First-principles data

Sr₂CaPd₃Bi₄ [P4̄m2] / r²SCAN+rVV10 / bulk modulus: 60 GPa
NbIr₃Al₂ [P4/mmm] / r2SCAN / bulk modulus: 263 GPa
CoSeCl [C2/m] / r²SCAN+rVV10 / bulk modulus: 40 GPa
Cs₃B₃Se₁₀ [P1̄] / r²SCAN+rVV10 / bulk modulus: 19 GPa
MnFe6Al3 [P21/m] / r2SCAN / bulk modulus: 131 GPa
Mn6Ga2CN [Fm-3m] / r2SCAN / bulk modulus: 122 GPa
ordered ZnSnSb₀.₅P₁.₅ [C2] / r²SCAN+rVV10 / bulk modulus: 68 GPa
m-lithium zirconate / r2SCAN / bulk modulus: 110 GPa
Sr₆Ga₅N [R3̄c] / r2SCAN / bulk modulus: 38 GPa
BaSr3Si2 [Pmn21] / r²SCAN+rVV10 / bulk modulus: 31 GPa
delafossite cuprous chromite / r²SCAN, Reuss's bound, as under hydrostatic pressure / bulk modulus: 158 GPa; vs expt.: bulk modulus 156 GPa (3-layer polytype, powder, synchrotron XRD in diamond anvil cell)
Ni₂Co₃In₃ [P6̄2m] / PET-OMat-S (machine-learned potential) / bulk modulus: 109 GPa
NbWMo [Fmm2] / r2SCAN / bulk modulus: 252 GPa
CdB₆O₁₀ [P2₁3] / r2SCAN / bulk modulus: 97 GPa
Y₃ScCu₄ [P4/mmm] / r2SCAN / bulk modulus: 79 GPa
Ag4CdGe2S7 [Cc] / r2SCAN / bulk modulus: 53 GPa
Ca₂AuO₂Cl [R3̄m] / LDA / bulk modulus: 75 GPa
CaRhIn5 [P4/mmm] / r2SCAN / bulk modulus: 64 GPa
Y₆SbAs₂Te₃ [C2/m] / r²SCAN+rVV10 / bulk modulus: 71 GPa
Sr5(PO4)3Cl [P63/m] / r2SCAN / bulk modulus: 76 GPa
Ga₈BiSb₇ [F4̄3m] / r²SCAN+rVV10 / bulk modulus: 54 GPa
Y₂RhSe [Cmcm] / r2SCAN / bulk modulus: 86 GPa
Mg₂RhPd [Fm3̄m] / r2SCAN / bulk modulus: 118 GPa
RuZn₅ [P6̄2m] / r2SCAN / bulk modulus: 128 GPa
La₂Zn₃Al₆ [P6̄2m] / r2SCAN / bulk modulus: 77 GPa
bartelkeite (PbFeGe₃O₇(OH)₂·H₂O) / r²SCAN+U / bulk modulus: 103 GPa
Fe₃Cu [Cmcm] / PBEsol / bulk modulus: 176 GPa
Zn₂Ni₃O₈ [R3̄m] / r²SCAN+U / bulk modulus: 156 GPa
ScGaWO6 [P-31c] / PET-OMat-S+D3(BJ) (machine-learned potential) / bulk modulus: 170 GPa
ordered ZnS₀.₄Se₀.₄Te₀.₂ [Imm2] / PET-MAD-S 1.6 (machine-learned potential) / bulk modulus: 63 GPa
C₂H₈Ag₂ClN₅O₃S₂ [P1̄] / r²SCAN+rVV10 / bulk modulus: 20 GPa
EuB₆ (europium hexaboride) [Pm3̄m] / LAK / bulk modulus: 155 GPa; vs expt.: bulk modulus 141 GPa